Within r2SCAN+rVV10, C₁₆H₁₂N₂O₅Pb (space group C2/c, no. 15) is found to have a mean atomic volume of 11 A^3/atom. Within r2SCAN, intermetallic Sc₃MgPd₁₂ (space group P4/mmm, no. 123) is found to have a mean atomic volume of 16 A^3/atom. intermetallic PtCuAl₂ (space group Cmme, no. 67) was studied in r2SCAN+rVV10, where its mean atomic volume equals 14 A^3/atom. Si3C (space group P-3m1) (+1% uniaxial strain along [11-20]) was studied in PBEsol, where its mean atomic volume equals 15 A^3/atom. Within WC, intermetallic VRh (space group Cmmm, no. 65) is found to have a mean atomic volume of 13 A^3/atom. Measurements on VRh (P4/mmm) find a volume of 13.58 Å³/atom (diffraction). Within r2SCAN, Y₂Sc₂Si₂N (space group I4/mmm, no. 139) is found to have a mean atomic volume of 20 A^3/atom. the hafnium oxide HfO₂ (space group C2/m, no. 12) was studied in r2SCAN, where its mean atomic volume equals 14 A^3/atom. Experiment gives HfO2 (P21/c) a volume of 11.53 Å³/atom (diffraction). Mg₄ZnS₂Te₃ (space group Imm2, no. 44) was studied in PBEsol, where its mean atomic volume equals 28 A^3/atom. Within PBEsol, intermetallic Mn₂FeGa (space group P4/mmm, no. 123) is found to have a mean atomic volume of 12 A^3/atom. Within r2SCAN, intermetallic Hf₂WSn₃ (space group R3̄m, no. 166) is found to have a mean atomic volume of 21 A^3/atom. the cadmium gallium tin arsenide CdGa₂SnAs₄ (space group I4̄, no. 82) was studied in r2SCAN, where its mean atomic volume equals 25 A^3/atom. MgHg₄S₃Se₂ (space group R3m, no. 160) was studied in PBEsol, where its mean atomic volume equals 26 A^3/atom. Within r2SCAN+rVV10, Sb₅B₂₂N₂₂H₂Br₇F₂ (space group P1, no. 1) is found to have a mean atomic volume of 14 A^3/atom. Within r2SCAN+D3(BJ), the titanium zirconium germanide TiZrGe (space group Ima2, no. 46) is found to have a mean atomic volume of 18 A^3/atom. the cesium samarium fluoride Cs₃SmF₆ (space group C2/m, no. 12) was studied in r2SCAN, where its mean atomic volume equals 25 A^3/atom. Within SevenNet-l3i5 (machine-learned potential), intermetallic Sc₂Pb (space group P6₃/mmc, no. 194) is found to have a mean atomic volume of 24 A^3/atom.